Computed values

r2SCAN meta-GGA predicts that A15 V₃Sn has a volume of 15 Å³/atom. As measured, V3Sn (Pm-3n) has a volume of 14.99 Å³/atom (diffraction).

r2SCAN meta-GGA gives V₆S₅Cl₂ [Cm] a volume of 17 Å³/atom.

r2SCAN meta-GGA gives SrRhAl4Si2 [P4/mmm] (no spin) a volume of 18 Å³/atom.

PET-OMat-S (machine-learned potential) gives wurtzite BN (-0.8% biaxial strain in the (11-20) plane) a volume of 6 Å³/atom. In experiments on unstrained BN (F-43m), the volume is 5.91 Å³/atom (diffraction).